Compound & Symmetry & System & Method & Result & measured \\
\hline
PbCO3 & R32 & - & DFT-HSE06 & crystallographic density D$_{x}$ 5.882 g cm⁻³; nearest-neighbor distance averaged over all atoms 1.543 Å; lattice parameter a 5.214 Å; c-axis length 9.612 Å; average Pb-site bond length (6 nearest neighbors) 2.564 Å & PbCO3 (cerussite, Pnma): density 6.6 g/cm³ (average for mineral) \\
Ti$_{8}$C$_{4}$Bi & C2/m & - & DFT-r2SCAN & density of states at the Fermi level with spin-orbit coupling 0.51 per eV per atom & - \\
Co2GeAs & P21/c & - & DFT-r2SCAN & average Bader charge of Co 0.01 e; average Bader charge of Ge 0.16 e; average Bader charge of As -0.19 e & - \\
SrNi$_{2}$In$_{5}$ & Immm & - & DFT-r2SCAN & compression modulus 66 GPa & - \\
ferroelectric NaNO$_{2}$ & - & - & DFT-r2SCAN & mean Na on-site force constant 46 N/m; mean N on-site force constant 604 N/m; mean O on-site force constant 348 N/m & - \\
Rb$_{2}$GdF$_{6}$ & P-62m & 155Gd Mössbauer parameters & DFT-r2SCAN & isomer shift δ at the Gd site referred to a source embedded in SmPd$_{3}$ 0.62 mm/s; Gd quadrupole coupling constant -1.46 mm/s; electric field gradient V$_{zz}$ at Gd -3.31 ×10²¹ V/m²; gadolinium electric field gradient (EFG) asymmetry parameter 0.00 & - \\
TiSiC$_{2}$ & P-4m2 & at 10 gigapascals & DFT-r2SCAN & lattice parameter a 3.138 Å; c-axis length 4.551 Å; crystallographic density D$_{x}$ 3.704 g cm⁻³; nearest-neighbor distance averaged over all atoms 1.910 Å; smallest first-neighbour distance of silicon 1.881 Å; longest center-to-vertex distance in the Si coordination polyhedron 1.881 Å & - \\
Ca$_{4}$Nb$_{2}$O$_{9}$ & P-3c1 & - & DFT-r2SCAN & volume 13.4 Å3/atom & - \\
RbCuHfSe$_{3}$ & P2$_{1}$/m & - & DFT-HSE06 & calculated VBM–CBM gap 1.10 eV & RbCuHfSe3 (Cmcm): band gap 1.2 eV (powder, diffuse reflectance) \\
Y2Au2In & P4/mbm & - & DFT-r2SCAN & imaginary dielectric function ε$_{2}$ (interband only) at 3 eV 14; imaginary dielectric function ε$_{2}$ (interband only) at 5 eV 5.6 & - \\
GdYb$_{2}$VO$_{6}$ & C2/m & - & r2SCAN+U & worst-axis resistivity scaling figure of merit ρ$_{0}$ × λ 193 ×10⁻¹⁶ Ω m²; transport spin polarization P$_{t}$ 100 % & - \\
NiPt$_{3}$Zn$_{2}$ & P4/mmm & - & DFT-r2SCAN & calculated band gap with SOC 0.00 eV & - \\
YMgInS$_{4}$ & Imma & - & DFT-r2SCAN & minimum In–S interatomic distance 2.48 Å; minimum Mg–S interatomic distance 2.62 Å; minimum Y–S interatomic distance 2.71 Å & - \\
Sn2Si3 & R3m & on the lattice of Ge2Si3 & DFT-r2SCAN & nearest-neighbor distance averaged over all atoms 2.354 Å; average Sn-site bond length (4 nearest neighbors) 2.421 Å & - \\
Ba$_{2}$CeGeO$_{6}$ & Fm-3m & - & r2SCAN+SOC & spin-orbit splitting energy Δ$_{0}$ of the valence band 0.018 eV; hole-band spin splitting 0.00 meV; valence-band spin-splitting constant 0.00 eV Å; CB spin splitting 0.00 meV; SOC-induced spin-splitting parameter α (conduction band) 0.00 eV Å & - \\
YAl3O6 & Pc & - & DFT-r2SCAN & calculated lowest direct bandgap 5.52 eV & - \\